{"compound": "pyrite-type ruthenium ditelluride", "method": "PET-OMAD-S (machine-learned potential)", "volume [Å³/atom]": 21.8, "experiment": "volume 21.75 Å³/atom (diffraction)"}
{"compound": "nickel monotelluride", "space_group": "R3m", "method": "DFT-PBEsol", "phonon-limited resistivity at 300 K along the best direction [μΩ cm]": 13.03, "ratio of the highest to the lowest resistivity by direction": 3.24, "phonon-limited resistivity at 77 K by Ziman's formula [μΩ cm]": 4.22, "rise of the phonon-limited resistivity with temperature at 300 K [% per K]": 0.356, "Drude lifetime of the electrons at 300 K [fs]": 14.0, "plasma energy in PBEsol [eV]": 3.80}
{"compound": "Li2CuP", "space_group": "Cmcm", "method": "DFT-HSE06", "formation energy [eV/atom]": -0.59}
{"compound": "zinc-blende BP", "space_group": "F-43m", "system": "+1.5% uniaxial strain along [111]", "method": "DFT-r2SCAN", "energy relative to the unstrained cell [meV/atom]": 3.324, "uniaxial stress, positive in tension [GPa]": 6.207}
{"compound": "zinc blende ZnSe", "system": "(001)-plane biaxial strain: +1%", "method": "DFT-PBEsol", "bulk modulus [GPa]": 64, "experiment": "unstrained ZnSe (F-43m): bulk modulus 61.8 GPa"}
{"compound": "α-stannous oxide", "space_group": "P4/nmm", "system": "atomically thin sheet, 2L", "method": "PBE+D3(BJ)", "cleavage energy [J/m2]": 0.58}
{"compound": "TaWGe4", "space_group": "P4/mmm", "method": "PET-MAD-S 1.6 (machine-learned potential)", "remark": "without LO-TO splitting", "highest zone-center phonon frequency [cm-1]": 246}
{"compound": "HfTiWC2", "space_group": "R3m", "method": "r2SCAN+SOC", "remark": "doubtful: it includes the strain energy of another functional's geometry", "formation energy [eV/atom]": -0.73}
{"compound": "Ca3SiN", "space_group": "Pm-3m", "method": "DFT-r2SCAN", "volume [Å³/atom]": 21.9}
{"compound": "dysprosium gallium germanide Dy2GaGe2", "space_group": "Immm", "method": "DFT-r2SCAN", "volume [Å³/atom]": 21.2}
{"compound": "2H-VTe2", "space_group": "P63/mmc", "system": "sheet, 1 layer", "method": "PET-OMat-S (machine-learned potential)", "remark": "doubtful: it includes the strain energy of another functional's geometry", "cleavage energy [J/m2]": 0.00}
{"compound": "α-lead monoxide", "system": "atomically thin sheet, 2L", "method": "vdW-DF-C09", "cleavage energy [J/m2]": 0.45}